compound, space group, case, functional, result, measured
RuTi, R-3m, -, PBEsol, elastic constant C33 357.5 GPa; elastic constant C44 137.7 GPa; highest zone-centre vibration of the computed cell 281.2 cm⁻¹; Poisson's ratio (Hill average) 0.288; longitudinal speed of sound in a polycrystal 6.655 km/s; transverse speed of sound in a polycrystal 3.628 km/s, -
C15 Laves phase TaV2, -, -, AM05, elastic constant C33 276 GPa; elastic constant C44 32.3 GPa; elastic constant C66 32.3 GPa, -
W3GeSi5, I4mm, -, PBEsol, elastic constant C33 523.0 GPa; elastic constant C44 202.4 GPa; Poisson's ratio (Hill average) 0.168; longitudinal speed of sound in a polycrystal 6.809 km/s; transverse speed of sound in a polycrystal 4.301 km/s; elastic Debye temperature 590.1 K, -
CO2, P42/mnm, -, optB86b-vdW, elastic constant C33 14.42 GPa; elastic constant C44 8.55 GPa; Poisson's ratio (Hill average) 0.315, CO2 (Pa-3): Poisson's ratio = 0.26 (80 K)
A-type Y2O3, P-3m1, -, r2SCAN, elastic constant C33 183.3 GPa; elastic constant C44 88.05 GPa; Poisson's ratio (Hill average) 0.347; longitudinal speed of sound in a polycrystal 6.308 km/s; transverse speed of sound in a polycrystal 3.056 km/s; elastic Debye temperature 429.0 K, "Y2O3 (Ia-3): Poisson's ratio = 0.3 (polycrystal, 99.99% dense, ultrasonic pulse-echo), longitudinal speed of sound = 6.931 km/s (polycrystal, 99.7% dense, ultrasonic), transverse speed of sound = 3.712 km/s (polycrystal, 99.7% dense, ultrasonic); Y2O3 (cubic, Ia-3): Debye temperature = 465 K (single crystal)"
PbSn2Te3, P-3m1, -, r2SCAN, elastic constant C33 67.14 GPa; elastic constant C44 45.26 GPa; Poisson's ratio (Hill average) 0.225; longitudinal speed of sound in a polycrystal 3.456 km/s; transverse speed of sound in a polycrystal 2.059 km/s; elastic Debye temperature 211.1 K, -
LaPt3B, P4mm, -, r2SCAN, elastic constant C33 253.4 GPa; elastic constant C44 57.66 GPa; Poisson's ratio (Hill average) 0.337; longitudinal speed of sound in a polycrystal 4.239 km/s; transverse speed of sound in a polycrystal 2.105 km/s; elastic Debye temperature 274.7 K, -
La2Ni3P4, P-4m2, -, PBEsol, elastic constant C33 203.2 GPa; elastic constant C44 93.70 GPa; Poisson's ratio (Hill average) 0.251; longitudinal speed of sound in a polycrystal 6.053 km/s; transverse speed of sound in a polycrystal 3.491 km/s; elastic Debye temperature 456.4 K, -
CdHgZn4Se6, P3m1, -, PBEsol, elastic constant C33 113.2 GPa; elastic constant C44 17.87 GPa; Poisson's ratio (Hill average) 0.336; longitudinal speed of sound in a polycrystal 3.825 km/s; transverse speed of sound in a polycrystal 1.899 km/s; elastic Debye temperature 219.0 K, -
Mo3GaC2, P63/mmc, lattice fixed to that of Cr3GaC2, r2SCAN, elastic constant C33 564.1 GPa; elastic constant C44 267.0 GPa; Poisson's ratio (Hill average) 0.332; longitudinal speed of sound in a polycrystal 8.124 km/s; transverse speed of sound in a polycrystal 4.078 km/s; elastic Debye temperature 616.6 K, -
rock-salt SrO, Fm-3m, -, PBEsol, elastic constant C33 184 GPa; elastic constant C44 54.8 GPa; elastic constant C66 54.8 GPa, "C44 = 56 GPa (NaCl type, single crystal, 298 K)"
Hf2MnIr2NiAl2, P-4m2, lattice fixed to that of Ti2MnIr2NiAl2, PBEsol, elastic constant C33 399.2 GPa; elastic constant C44 134.3 GPa; Poisson's ratio (Hill average) 0.343; longitudinal speed of sound in a polycrystal 5.636 km/s; transverse speed of sound in a polycrystal 2.758 km/s; elastic Debye temperature 390.2 K, -